{"compound": "GaGeAsS", "space_group": "P3m1", "system": "at 600 K", "method": "r2SCAN+rVV10", "phonon thermal conductivity (κ_ph) [W/m·K]": 9.1, "κ_L (isotopically pure) [W/m·K]": 9.3, "lattice thermal conductivity κ_L for 100 nm grains [W/m·K]": 5.9, "phonon thermal diffusivity [mm²/s]": 5.2, "isochoric heat capacity Cv [MJ/(m³ K)]": 1.75, "specific-heat-weighted anharmonic phonon linewidth in percent of frequency": 1.5}
{"compound": "hafnium yttrium strontium oxide glass (Hf0.7Y0.22Sr0.08O1.81)", "method": "r2SCAN+rVV10", "remark": "a learned potential made the glass", "amorphous limit of thermal conductivity (Cahill–Pohl) at 300 K [W/m·K]": 0.86, "κ_min (Cahill-Pohl, high-T limit) [W/m·K]": 0.94, "longitudinal speed of sound [km/s]": 4.62, "transverse acoustic velocity [km/s]": 2.36}
{"compound": "Al2TeSe2", "space_group": "I41md, #109", "method": "r2SCAN+rVV10 and r2SCAN", "dominant Raman mode frequency [1/cm]": 177, "area % of the strongest Raman peak": 50, "scattering efficiency of the strongest Raman line [×10⁻⁹ per cm per sr]": 1500, "summed Raman efficiency ΣS_i (all peaks) [×10⁻⁹ per cm per sr]": 3100, "Tr(ε_∞)/3": 5.48}
{"compound": "Ca2Sn", "space_group": "Pnma, #62", "method": "r2SCAN + SOC", "remark": "The undoped crystal's own electrons and holes change the coefficient by 10 μV/K or more up to 10¹⁹ per cm³ at 600 K and up to 10²⁰ at 900 K, and the second set's often at heavier doping and lower temperature too. Those values, of which some even have their sign reversed, hang on the gap, and on giving electrons and holes the same relaxation time. r2SCAN usually makes a gap too narrow. HSE06 gives these bands a gap of 0.37 eV", "300 K conductivity-to-relaxation-time ratio (undoped) [×10¹⁸ per Ω m s]": 0.0049, "600 K conductivity-to-relaxation-time ratio (undoped) [×10¹⁸ per Ω m s]": 0.26, "900 K conductivity-to-relaxation-time ratio (undoped) [×10¹⁸ per Ω m s]": 1.3}
{"compound": "La2Au4Ga3Al", "space_group": "P-4m2, #115", "system": "neutral gallium monovacancy, site 2g at 0 0.5 0.87, Ga-rich", "method": "r²SCAN", "E_f (unrelaxed) [eV]": 1.80}
{"compound": "K2ThBr2Cl4", "space_group": "I4/mmm", "method": "HSE", "computed minimum direct band gap [eV]": 5.76, "computed E_gap with SO coupling [eV]": 5.64, "computed direct band gap with SOC [eV]": 5.64}
{"compound": "Li4FeZrO6", "space_group": "C2", "method": "r2SCAN+U", "electron effective mass along b [m_e]": 3.1, "electron effective mass at 7° from the normal to the ab plane [m_e]": 3.7, "electron effective mass along a direction 7° from [100] [m_e]": 9.6}
{"compound": "Sn7GeAs8Se8", "space_group": "P2, #3", "system": "at 4 GPa", "method": "HSE06+D3(BJ)", "computed band gap [eV]": 1.56}
{"compound": "AgNiO2", "space_group": "P1", "observed": "AgNiO2 (2H delafossite, charge-ordered tripled cell, P6322): ordered moment 1.552 μB (for Ni, 4 K, neutron powder diffraction)", "method": "r²SCAN", "remark": "the magnetic order is undecided", "highest magnetic moment on any atom [μB]": 0.80, "net magnetization [T]": 0.10, "Fermi-level spin polarization magnitude [%]": 55, "E(lowest non-FM order) − E(FM) [meV per magnetic atom]": 0.0}
{"compound": "Sr(OH)Br·4H2O", "space_group": "P-1, #2", "method": "r2SCAN+rVV10", "hull distance [meV per atom]": 0.0, "cohesion energy [eV atom⁻¹]": 3.80, "density [g/cm^3]": 2.62}
{"compound": "Sc3Pd2NiSn3", "space_group": "P31m, #157", "method": "OFR2", "electronic DOS in a window of about ±0.4 eV centered on the Fermi energy [states/eV per atom]": 0.372}
{"compound": "sulvanite Cu3VS4", "space_group": "P-43m", "method": "HSE", "computed minimum direct band gap [eV]": 2.38}
{"compound": "InMoO4", "space_group": "P21/c, #14", "method": "r2SCAN+U", "E_VBM − E_VBM(opposite spin) [eV]": 1.49, "conduction band edge splitting ΔE_c between spin channels [eV]": 0.51}
{"compound": "SrIrGa4", "space_group": "Cmcm", "method": "r²SCAN", "resistivity–mean free path product along the worst axis [×10⁻¹⁶ Ω m²]": 25.2}
{"compound": "TaSn2PtS8", "space_group": "P2/m, #10", "system": "-1% biaxial strain in the (001) plane", "method": "r2SCAN+rVV10", "computed band gap [eV]": 0.00}
{"compound": "CoNiAlSi2", "space_group": "Pm, #6", "method": "HSE12s", "electronic DOS in a window of about ±0.4 eV centered on the Fermi energy [states/eV per atom]": 0.166}
{"compound": "BeGeAs2", "space_group": "Pmc21, #26", "method": "an optimally tuned hybrid with spin-orbit coupling", "computed band gap [eV]": 0.60}
{"compound": "Y2H2ClI3", "space_group": "P3m1, #156", "system": "neutral chlorine-on-iodine antisite defect (site 3 of 3), 32-atom cell", "method": "HSE06+D3", "computed widest band gap in the vicinity of the Fermi level [eV]": 4.014, "computed energy gap between occupied and unoccupied states [eV]": 4.014}
{"compound": "R-3m RbNdS2(10-11) on Fd-3m Si(110)", "method": "r2SCAN+rVV10", "ideal work of separation [J m⁻²]": 0.974, "closest atomic contact across the interface [Å]": 2.22, "dipole-induced potential shift at the interface [eV]": -2.55}
{"compound": "BaGa2O4", "space_group": "Ama2", "method": "r²SCAN", "frequency of the highest phonon mode [1/cm]": 819, "maximum longitudinal phonon frequency at the Gamma point [1/cm]": 812, "phonon band centre [1/cm]": 332, "Debye temperature from the mean phonon frequency [K]": 636, "widest gap in the phonon density of states [1/cm]": 100, "zero-point energy correction [meV per atom]": 61.7}
{"compound": "CuInMo2O8", "space_group": "C2/c, #15", "method": "r²SCAN", "electron Fröhlich coupling constant": 1.24, "binding energy of the electron polaron [meV]": 71, "electron effective mass including polaronic renormalisation [m_e]": 2.3, "hole Fröhlich coupling constant": 1.48, "stabilisation energy of the hole polaron [meV]": 86, "effective longitudinal optical phonon frequency [meV]": 56}
{"compound": "Sc4Ru2In5", "space_group": "P2/m", "method": "r²SCAN", "bare Drude plasma energy [eV]": 3.98, "minimum unscreened plasma energy over polarizations [eV]": 3.36, "lowest volume plasmon energy E_p [eV]": 12.39, "localized surface plasmon resonance quality factor −ε_1/ε_2 at 633 nm": 0.25, "opaque-surface solar absorptance α_sol [%]": 37, "visible light transmission (VLT) through a 10 nm film [%]": 26}
{"compound": "NaPd6Zn2", "space_group": "P42/mnm, #136", "method": "r²SCAN", "net magnetization [μ_B/atom]": 0.00}
{"compound": "YFe5P3", "space_group": "Pnma, #62", "method": "r²SCAN", "logarithmic volume derivative of the magnetic moment": 1.18, "incompressibility K [GPa]": 125}
{"compound": "Zr2O", "space_group": "P-3m1, #164", "method": "r²SCAN", "Zr 4d orbital occupancy per atom": 2.8, "normalized first moment of the occupied Zr 4d projected density of states about E_F [eV]": -2.03, "O 2p orbital occupancy per atom": 4.9, "normalized first moment of the occupied O 2p projected density of states about E_F [eV]": -7.06}
{"compound": "MnNbO3F", "space_group": "P21/m", "method": "r2SCAN+U and HSE06", "position of the strongest infrared absorption band [1/cm]": 576, "integrated molar absorption coefficient of the strongest IR band [km/mol]": 1718, "total infrared absorption intensity [km/mol]": 5763, "highest polar longitudinal optical phonon frequency [1/cm]": 997}
{"compound": "Y3Ga3AlGe2", "space_group": "P-62m, #189", "method": "r²SCAN", "magnitude of the Ge quadrupole coupling constant [MHz]": 55.2, "highest ν_NQR(Ge) [MHz]": 9.21}
{"compound": "Ba3SrZn2Bi2Sb2", "space_group": "Pm, #6", "method": "r²SCAN", "atomic volume [Å^3/atom]": 36.4}
{"compound": "Ca5P8", "space_group": "C2/m, #12", "method": "r²SCAN", "mean on-site interatomic force constant (IFC) for Ca [N/m]": 80, "mean on-site interatomic force constant (IFC) for P [N/m]": 162}
{"compound": "CaLaAu10", "space_group": "Pmmm, #47", "method": "r²SCAN", "computed E_gap with SO coupling [eV]": 0.00}
{"compound": "OsGaIn", "space_group": "I4mm", "method": "r²SCAN", "E_form [eV atom⁻¹]": 0.09}
{"compound": "(110)-oriented FeGa2O4 surface", "space_group": "Imma, #74", "method": "r²SCAN", "work function [eV]": 4.54}